{"compound": "hexagonal Nb-Co-Ir compound Nb2Co3Ir", "space_group": "P6_3/mmc, no. 194", "method": "DFT-r2SCAN", "magnitude of e²qQ/h at the Co site [MHz]": 22.1, "highest Co NQR frequency [MHz]": 4.72}
{"compound": "rhombohedral antimony arsenide", "space_group": "R-3m, no. 166", "expt.": "SbAs (allemontite, R-3m): density 6 g/cm³", "method": "r2SCAN+D4", "mass density [g/cm³]": 5.80, "decomposition energy (negative if stable) [meV per atom]": 23, "electronic DOS g(EF) [per eV per atom]": 0.13}
{"compound": "tetragonal Mn-Co-Ga compound MnCo3Ga4", "space_group": "I4/mmm, no. 139", "method": "DFT-r2SCAN", "G [GPa]": 63, "modulus of elasticity in tension [GPa]": 163}
{"compound": "tetragonal BaCrRuP2 (barium chromium ruthenium phosphide)", "space_group": "I-4m2, no. 119", "method": "r2SCAN with spin–orbit coupling", "Ru orbital moment for magnetization along the c axis [Bohr magnetons]": -0.005, "P orbital moment for magnetization along the c axis [Bohr magnetons]": 0.003, "orbital contribution to the Ru magnetic moment with spins oriented along the a axis [Bohr magnetons]": -0.005, "orbital contribution to the P magnetic moment with spins oriented along the a axis [Bohr magnetons]": 0.001}
{"compound": "tetragonal MgBeSe2 (magnesium beryllium selenide)", "space_group": "I-42d, no. 122", "system": "V_{Se} defect", "method": "r2SCAN with HSE06 band edges", "remark": "further charges may be stable", "(+2/+1) thermodynamic transition level above the valence band edge [eV]": 1.77, "(+2/+1) thermodynamic transition level below the conduction band edge [eV]": 1.88, "(+1/0) thermodynamic transition level above the valence band edge [eV]": 2.05, "(+1/0) thermodynamic transition level below the conduction band edge [eV]": 1.60, "(0/-2) thermodynamic transition level above the valence band edge [eV]": 3.63, "(0/-2) thermodynamic transition level below the conduction band edge [eV]": 0.02}
{"compound": "hexagonal Sc-Ag-Sn compound ScAgSn", "space_group": "P6_3mc, no. 186", "method": "DFT-r2SCAN", "remark": "doubtful", "intraband plasma frequency ωp (E ∥ c) [eV]": 1.261}
{"compound": "K2CuGaAs2", "space_group": "P42/m", "method": "DFT-HSE06", "calculated E_gap [eV]": 1.66}
{"compound": "wurtzite beryllium oxide", "space_group": "P6_3mc, no. 186", "expt.": "volume 6.90 Å³/atom (diffraction)", "method": "DFT-PBEsol", "cell volume per atom [Å³ per atom]": 6.9}
{"compound": "LaSb3Te6", "space_group": "P21/m", "system": "Sb on Te's site, site 2e at 0.13 0.25 0.48", "method": "r2SCAN+rVV10 with HSE06 band edges", "(0/-1) thermodynamic transition level above the valence band edge [eV]": 0.01, "(0/-1) thermodynamic transition level below the conduction band edge [eV]": 0.83}
{"compound": "rhombohedral ordered In1.5Al0.5O3", "space_group": "R-3, no. 148", "system": "V_{Al} defect, Wyck. 3a, frac. coords. 0 0 0, most defect-favoring growth limit", "method": "r2SCAN with HSE06 band edges", "remark": "further charges may be stable", "formation energy (charge +2, Fermi level at VBM) [eV]": 4.76, "formation energy (charge +1, Fermi level at VBM) [eV]": 5.32, "formation energy (charge 0, Fermi level at VBM) [eV]": 6.68, "formation energy (charge -2, Fermi level at VBM) [eV]": 9.79, "formation energy (charge -3, Fermi level at VBM) [eV]": 11.97}
{"compound": "alpha-quartz germanium dioxide", "space_group": "P3_121, no. 152", "system": "N_{O}-Hf_{Ge} pair", "method": "DFT-HSE06", "association energy (positive means attraction) for Fermi level in the middle of the gap [eV]": -0.51, "association energy (positive means attraction) for Fermi level at the conduction band minimum [eV]": -0.62, "association energy (positive means attraction) for neutral defects [eV]": -0.51}
{"compound": "Zr5S8", "space_group": "R-3m", "method": "DFT-r2SCAN", "average imaginary part of the interband relative permittivity (800–2500 nm)": 11}
{"compound": "tetragonal Hf-Ru-In compound Hf2RuIn", "space_group": "P4/mmm, no. 123", "method": "DFT-r2SCAN", "bare conduction-electron plasma energy Ep [eV]": 3.84, "lowest principal unscreened plasma frequency [eV]": 3.54, "lowest plasmon frequency [eV]": 12.94, "percentage of solar radiation absorbed by an opaque slab [%]": 46, "T_vis of a 10 nm film [%]": 18, "width of the hyperbolic frequency range [eV]": 0.00}
{"compound": "tetragonal Mg-Rh-Pd compound Mg3Rh2Pd", "space_group": "P4/mmm, no. 123", "method": "DFT-r2SCAN", "minimum Mg–Rh interatomic distance [Å]": 2.66, "minimum Mg–Pd interatomic distance [Å]": 2.73}
{"compound": "tetragonal AgCu2NbSe4 (silver copper niobium selenide)", "space_group": "P-42m, no. 111", "method": "r2SCAN+rVV10", "B0 [GPa]": 35}
{"compound": "AlTaO4", "space_group": "Pbcn", "system": "N on O's site, site 8d at 0.23 0.19 0.08", "method": "r2SCAN with HSE06 band edges", "(+3/+2) thermodynamic transition level above the valence band edge [eV]": 1.03, "(+3/+2) thermodynamic transition level below the conduction band edge [eV]": 3.93, "(0/-1) thermodynamic transition level above the valence band edge [eV]": 2.19, "(0/-1) thermodynamic transition level below the conduction band edge [eV]": 2.77}